DFT results

Within r2SCAN, Cs2Zn3O4 in Ibam (at 300 K) is found to have a lattice thermal conductivity of 2.6 W/(m·K), a monoisotopic lattice thermal conductivity of 2.6 W/(m·K), a lattice thermal conductivity κL for 100 nm grains of 2.2 W/(m·K), a thermal diffusivity of the lattice of 1.2 mm²/s, a heat capacity at constant volume (Cv) of 2.10 MJ/(m³ K) and a mode-heat-capacity-weighted average anharmonic linewidth as a percentage of frequency of 3.2.
Within HSE06, Rb2TeO3 in P321, trigonal ((0001) biaxial strain, ε∥ = +1.5%, ε⊥ = 0) is found to have a lowest zone-center optical phonon frequency (negative if imaginary) of 49.26 1/cm.
Within r2SCAN, Pd2Au8Zn in C2/m, monoclinic is found to have an average Bader volume of Pd of 15.3 Å³, an average Bader volume of Au of 17.7 Å³ and an average Bader volume of Zn of 11.3 Å³.
Within HSE06, Ba3YWAs5 in P-1, triclinic is found to have a calculated bandgap of 1.01 eV.
Within r2SCAN+U+rVV10, NaPb2MnCl8 in P2/m, monoclinic is found to have an average Bader volume of Na of 9.5 Å³, an average Bader volume of Pb of 23.0 Å³, an average Bader volume of Mn of 10.3 Å³ and an average Bader volume of Cl of 32.1 Å³.
BaMg2Sn2 in P4/nmm was studied in HSE06 with spin–orbit coupling, where its 300 K conductivity-to-relaxation-time ratio (undoped) equals 200 ×10¹⁸ per Ω m s, its 600 K conductivity-to-relaxation-time ratio (undoped) equals 200 ×10¹⁸ per Ω m s and its 900 K conductivity-to-relaxation-time ratio (undoped) equals 200 ×10¹⁸ per Ω m s.
Gd3ScO in Pm-3m (+1.2% biaxial strain in the (001) plane) was studied in PBEsol (remark: not the ground state), where its lowest zone-center optical phonon frequency (negative if imaginary) equals 97.63 1/cm.
The (001) surface of BaZn2Sb2 in Pnma was studied in PBEsol, where its surface energy equals 0.53 J/m^2.
MgAl2Se4 in I-42m, tetragonal (T = 300 K) was studied in r2SCAN+rVV10, where its third-order anharmonic force in classically sampled thermal configurations as a percent of the harmonic force equals 18, its four-phonon percentage of the total scattering rate of heat-carrying phonons equals 8 and its percentage of κ_lat carried by phonon coherences equals 1.
MnScInSe3 in Cmcm, orthorhombic was studied in r2SCAN+rVV10, where its energy above the convex hull equals 64 meV/atom, its E_coh per atom equals 4.25 eV atom⁻¹ and its density equals 5.18 g/cc.
Within r2SCAN, La2Pd2SbAs in P-6m2, hexagonal is found to have a N(EF) including spin-orbit coupling of 0.19 per eV per atom.
Ca15Bi32SnO64 in C2/m was studied in HSE06, where its calculated energy gap including spin-orbit interaction equals 1.40 eV.
Ge_Si at the Er3Si5(0001)/Si(111) interface (1.3×10¹⁴ atoms/cm²) was studied in HSE06 (remark: an idealized interface; the same calculation in r2SCAN failed its lab check), where its n-type SBH equals 0.17 eV and its p-type Schottky barrier height equals 0.98 eV.
Within r2SCAN+rVV10, P41212 SiO2(101) on R-3m Sr3V2O8(0001) is found to have a work per unit area to separate the interface into two free surfaces of 2.14 J/m^2, a smallest cross-interface atomic separation of 1.59 Å and an interface dipole (ID) of 5.39 eV.
ZnHOF in R3m, rhombohedral (relaxed from the Cm phase) was studied in DD-r2SCANH, where its calculated direct gap Eg,dir equals 7.609 eV.
amorphous Te0.55Se0.23Ge0.22 was studied in r2SCAN+rVV10 (remark: a learned potential made the glass), where its density equals 5.12 g/cc.
AgBiTe2 in R-3m was studied in HSE06 with spin–orbit coupling, where its undoped electrical conductivity over relaxation time along the a axis at 300 K equals 0.28 ×10¹⁸ per Ω m s, its undoped electrical conductivity over relaxation time along the a axis at 600 K equals 4.3 ×10¹⁸ per Ω m s, its undoped electrical conductivity over relaxation time along the a axis at 900 K equals 14 ×10¹⁸ per Ω m s, its σc/τ (undoped, 300 K) equals 0.29 ×10¹⁸ per Ω m s, its σc/τ (undoped, 600 K) equals 4.4 ×10¹⁸ per Ω m s and its σc/τ (undoped, 900 K) equals 14 ×10¹⁸ per Ω m s.
Within r2SCAN+rVV10, Ca3P2 in C2/m is found to have a magnetic moment of 0.00 μB/atom.
Within r2SCAN with spin–orbit coupling, TiVS4 in C2/m is found to have a spin-only saturation magnetization μ₀M_s of 0.11 T.
Within r2SCAN+rVV10, CePO4 in P21/c is found to have a calculated direct gap Eg^dir of 0.94 eV.
The (110) surface of Ba2ZnF6 in Cmce (ending in F over Ba, from the bulk band edges) was studied in r2SCAN, where its E_vac − E_VBM equals 6.49 eV.
In experiments on CdSiO3 (P21/c), the band gap is 5.1 eV (powder, 10 K, synchrotron UV-VUV luminescence excitation edge). Within HSE06, CdSiO3 in Pmma, orthorhombic is found to have a calculated direct gap Eg,dir of 3.734 eV.
Valence-band holes in Ba3W2O9 in R-3m, rhombohedral was studied in HSE06 with spin–orbit coupling, where its maximum PF/τ at 300 K equals 22 ×10¹⁰ W/(m K² s), its maximum PF/τ at 600 K equals 32 ×10¹⁰ W/(m K² s) and its maximum PF/τ at 900 K equals 36 ×10¹⁰ W/(m K² s).
Fe2Pt8Zn in C2/m was studied in r2SCAN, where its magnetic polarization J equals 0.63 T and its spin polarization at the Fermi level equals -28 %.